First-principles data

r2SCAN+rVV10 gives Cu3Cs3As2 [R-3m] a distance to the convex hull of 12 meV/atom, a cohesive energy per atom of 2.98 eV/atom and a density of 5.21 g cm⁻³.
DFT-PBEsol gives a neutral Cu interstitial (Cu_i) in ordered Ga0.2Al0.8Sb [I-4] (30-atom simulation cell) (remark: doubtful) a total spin magnetic moment of the cell of 0.115 μ_B and a largest local magnetic moment (spin contribution) of 0.016 μ_B.
DFT-r2SCAN predicts that MgGa2SnN4 [Pc] has a V/N of 12.6 Å³/atom.
DFT-r2SCAN gives Cu4Nb3Si4 [Immm] a ΔHf of -0.36 eV/atom.
DFT-r2SCAN gives monoclinic hafnium molybdate [C2/c] (absolute temperature 300 K) a 50% quantile of the κL-weighted phonon frequency distribution of 50 cm⁻¹ and a 90% quantile of the κL-weighted phonon frequency distribution of 390 cm⁻¹.
DFT-r2SCAN predicts that Al2In2N3As [Pmm2] has a density of 5.421 g cm⁻³, an average nearest-neighbor distance ⟨dNN⟩ of 2.060 Å, a lattice parameter a of 3.419 Å, a b of 3.585 Å, a unit cell dimension c of 10.01 Å and a mean bond length between the As site and its 4 nearest neighbours of 2.463 Å.
DFT-r2SCAN predicts that NbTi3B4 [Amm2] has a NN B–B separation of 1.81 Å, a dNN(Ti–B) of 2.36 Å and a dNN(Nb–B) of 2.38 Å.
GW (G₀W₀@r2SCAN) gives orthorhombic calcium stannate (start: r²SCAN) a calculated Eg of 4.77 eV. Measurements on it find an optical gap of 4.44 eV (at an unstated temperature).